Calculated properties

1. Ir4La3Si4 [Immm, #71]: r²SCAN volume-specific absorption cross-section σ_abs/V of a small sphere in H₂O (400–700 nm) 15 μm²/μm³, volume-specific absorption cross-section σ_abs/V of a small sphere in H₂O (700–1350 nm) 5.8 μm²/μm³
2. MgNa2O7P2 [R32, #155]: r2SCAN shifted to the HSE06 gap refractive index for 589 nm light polarised normal to the c axis 1.51, refractive index along the c axis at 589 nm 1.50
3. LuO9Ta3 [Pnma, #62]: r²SCAN magnetic moment 0.0 Bohr magnetons per atom
4. ordered Ga0.2Al0.8P [Imm2, #44], interstitial P: r2SCAN with HSE06 band edges number of unpaired electrons in the +1 charge state 0.00, number of unpaired electrons in the 0 charge state 1, number of unpaired electrons in the -1 charge state 0.00
5. AlLa2Pt3Si4 [P-4m2, #115]: r²SCAN mean Bader atomic volume of lanthanum 20.3 Å^3, mean Bader atomic volume of platinum 24.3 Å^3, mean Bader atomic volume of aluminum 8.5 Å^3, mean Bader atomic volume of silicon 15.5 Å^3
6. Ba2CeSnS6 [P21/c]: r2SCAN+rVV10 EFG Vzz (Ba) -4.17 ×10²¹ V/m², barium electric field gradient (EFG) asymmetry parameter 0.85, magnitude of the Ba quadrupole coupling constant 23.8 MHz, highest Ba NQR frequency 13.2 MHz, EFG Vzz (Ce) 1.37 ×10²¹ V/m², cerium electric field gradient (EFG) asymmetry parameter 0.26
7. Ca3Mg2 [P4/mbm]: r²SCAN (remark: metallic, and in good metals electrons carry most of the heat) B/G ratio 2.08, longitudinal sound velocity 4.94 km s⁻¹, vt 2.67 km s⁻¹, average speed of sound 2.98 km s⁻¹, Debye characteristic temperature 272 K, lower limit of lattice thermal conductivity 0.54 W/m·K
8. CaGa7MgSr [Pmm2, #25], (1+1) SL: PET-OMat-S (machine-learned potential) ΔEf -0.4 eV/atom
9. ordered GeS0.2Se0.8 [C2/m, #12]: GGA-PBEsol lowest zone-centre optic mode frequency (negative when imaginary) -80.18 cm^-1
10. Ba2Cu5LaS6 [C2/m, #12]: GW (G₀W₀@r2SCAN) Z(VBM) 0.71, CBM quasiparticle weight Z 0.78
11. CuPt-ordered GaAlAs2 [R3m], -1.5% biaxial strain in the (0001) plane: GGA-PBEsol computed band gap 0.9 eV
12. Ni2Se [Cmcm, #63]: r2SCAN+rVV10 exfoliation energy 29.5 meV/Å², non-dispersion part of the exfoliation energy 8.58 meV/Å²
13. Ga3Mg4Zn [P4/mmm, #123]: r²SCAN DOS at the Fermi level 0.32 per eV per atom
14. baddeleyite (O2Zr), pair made of Ga on the Zr site and interstitial F: HSE (remark: Ga_Zr–F_i(+1) can rearrange into a lower defect; a lower state of Ga_Zr–F_i(+1) may be missing; shallow levels aren't counted) highest stable charge state 1 e
15. PtSrZn2 [Cmcm, #63]: r²SCAN interband ε2 at 3 eV 7.4, interband ε2 at 5 eV 3.8
16. AlPb3 [Pm-3m, #221]: PET-OMAD-S (machine-learned potential) isotropic aggregate VS 0.923 km s⁻¹, Debye temperature from elastic constants 103.0 K
17. SnV3O8 [Cm]: r2SCAN+U shifted to the HSE06 gap static refractive index n(0) 2.55, high-frequency relative permittivity 6.52, refractive index at 589 nm 2.40, optical birefringence (λ → ∞) 0.319, birefringence Δn at 589 nm 0.651, lowest photon energy with direct absorption coefficient α_dir ≥ 1 μm⁻¹ 1.34 eV
18. La2Mn12P7 [P-6, #174]: r²SCAN V/N 15 Å³/atom
19. Ir2S3 [R-3c], at 300 K: r²SCAN phonon frequency below which 50% of the heat is carried for a grain size of 100 nm 96 cm^-1, phonon frequency below which 90% of the heat is carried for a grain size of 100 nm 156 cm^-1
20. MgSiAsP [I212121], Si vacancy, in the growth that favours it most: r2SCAN with HSE06 band edges (remark: further charges may be stable) E_f(q = +2, EF = E_VBM) 1.13 eV, E_f(q = +1, EF = E_VBM) 1.81 eV, E_f(q = 0, EF = E_VBM) 2.54 eV, E_f(q = -1, EF = E_VBM) 4.47 eV, E_f(q = -2, EF = E_VBM) 6.12 eV, E_f(q = -3, EF = E_VBM) 7.95 eV
21. Mn3O8Pd [R-3m, #166]: HSE magnitude of the largest Mn magnetic moment within atomic spheres 2.72 Bohr magnetons
22. Ni2PtSc4Zn [R-3m, #166]: r²SCAN modulus of rigidity 43.8 GPa, E-modulus 116 GPa, Poisson's coefficient ν 0.33, ρ 6.88 g/cm^3, inverse volume compressibility 112 GPa, universal elastic anisotropy index 0.31
23. amorphous Hf0.62Si0.38O0.8N0.8: r2SCAN+rVV10 (remark: a learned potential made the glass; this method failed its lab check; its conductivities tend to be low) Allen-Feldman thermal conductivity at 300 K 0.651 W/m·K, Dth at 300 K 0.291 mm²/s
24. Al4MnRh5 [P4/mmm, #123]: r²SCAN DOS at the Fermi level 0.16 per eV per atom
25. CsK2As [Fm-3m]: HSE computed band gap 1.5 eV
26. AuSeSn4Te2 [P2/m, #10]: r2SCAN+rVV10 color coordinate L* 86, a* value -1, CIELAB b* 0.00, C* value in CIELAB color space 1
27. O4Sb2Sr [C2/m, #12], electron carriers: HSE06 + SOC Seebeck coefficient α for a doping density of 1e+18/cm³ at 300 K -566 μV K⁻¹, Seebeck coefficient α for a doping density of 1e+19/cm³ at 300 K -370 μV K⁻¹, Seebeck coefficient α for a doping density of 1e+20/cm³ at 300 K -187 μV K⁻¹, Seebeck coefficient α for a doping density of 1e+21/cm³ at 300 K -81 μV K⁻¹
28. NiMgV2O7 [P21/c], random alloy: r2SCAN+U ρ 3.89 g/cm^3, excess volume relative to Vegard's law -0.1 %
29. TaSe2 [P63mc]: r2SCAN+rVV10 DOS at the Fermi level 0.55 per eV per atom
30. PbHfO3 [Pbam]: r2SCAN+rVV10 lattice parameter a 5.837 angstrom, unit-cell edge length b 11.704 angstrom, c 8.156 angstrom; vs measured: a = 5.84, b = 11.7, c = 8.19 Å (single crystal, 295 K, single-crystal X-ray diffraction, on the paper's own axes)
31. K2ZrAs2S6 [P-3]: r2SCAN+rVV10 shifted to the HSE06 gap refractive index for 589 nm light polarised normal to the c axis 3.00, refractive index along the c axis at 589 nm 2.38
32. ordered Hf0.5Ti0.5Fe [P4/mmm, #123]: r²SCAN computed band gap 0.0 eV